First-principles data

tetragonal Ga4PAs2Sb in P-4m2
functional: PET-OMAD-S (machine-learned potential)
remark: without LO-TO splitting
highest-frequency Γ mode without LO–TO splitting: 331 1/cm

BaGe2Si2 in P-3m1
functional: PBEsol
remark: without LO-TO splitting
highest-frequency Γ mode without LO–TO splitting: 318 1/cm

BaCaPdCd in R3m
functional: MACE-MPA-0 (machine-learned potential)
remark: without LO-TO splitting
highest-frequency Γ mode without LO–TO splitting: 168 1/cm

monoclinic In2HfBr2I4 in C2/m
functional: PET-OMat-S (machine-learned potential)
remark: without LO-TO splitting
highest-frequency Γ mode without LO–TO splitting: 192 1/cm

K3NpO4(OH)2·2H2O in P21/c
functional: r2SCAN
remark: without LO-TO splitting
highest-frequency Γ mode without LO–TO splitting: 3560 1/cm

Ti4CN3 in Pm-3m
functional: r2SCAN
remark: without LO-TO splitting
highest-frequency Γ mode without LO–TO splitting: 618 1/cm

hexagonal SrAl2P2 in P63/mmc
functional: PBEsol
remark: without LO-TO splitting
highest-frequency Γ mode without LO–TO splitting: 432 1/cm

trigonal Pb4Cd2Se5Te in P-3m1
functional: PET-OMat-S (machine-learned potential)
remark: without LO-TO splitting
highest-frequency Γ mode without LO–TO splitting: 144 1/cm

Zr6RuIn2 in P-62m
functional: HSE06
remark: without LO-TO splitting
highest-frequency Γ mode without LO–TO splitting: 199 1/cm

cubic perovskite strontium zirconate
functional: r2SCAN
remark: has imaginary modes; without LO-TO splitting
highest-frequency Γ mode without LO–TO splitting: 565 1/cm

tetragonal MgCoGe in P4/nmm, biaxial ε_∥ = -0.75%, (001) plane
functional: HSE06
remark: without LO-TO splitting
highest-frequency Γ mode without LO–TO splitting: 316 1/cm

orthorhombic Ca2ZnNi2 in Immm, fixed Ca2MgNi2 cell
functional: PBEsol
remark: without LO-TO splitting
highest-frequency Γ mode without LO–TO splitting: 219 1/cm

SrCa2F6 in P-31m, +1.6% biaxial strain in the (0001) plane
functional: HSE06
remark: without LO-TO splitting
highest-frequency Γ mode without LO–TO splitting: 378 1/cm

monoclinic GdMoO4Cl in C2/m
functional: r2SCAN
remark: without LO-TO splitting
highest-frequency Γ mode without LO–TO splitting: 963 1/cm

monoclinic Na2H2ClF3 in Pm, biaxial ε_∥ = +3%, (001) plane
functional: MACE-MPA-0 (machine-learned potential)
remark: without LO-TO splitting
highest-frequency Γ mode without LO–TO splitting: 1649 1/cm

protoenstatite (magnesium metasilicate)
functional: r2SCAN
remark: without LO-TO splitting
highest-frequency Γ mode without LO–TO splitting: 1159 1/cm
experiment: MgSiO3 (R-3): highest zone-centre phonon = 802 cm⁻¹ (powder, 293 K, Raman spectroscopy)

orthorhombic Ta2NbWRu2 in Cmmm, +3% axial strain in the [001] direction
functional: HSE06
remark: without LO-TO splitting
highest-frequency Γ mode without LO–TO splitting: 240 1/cm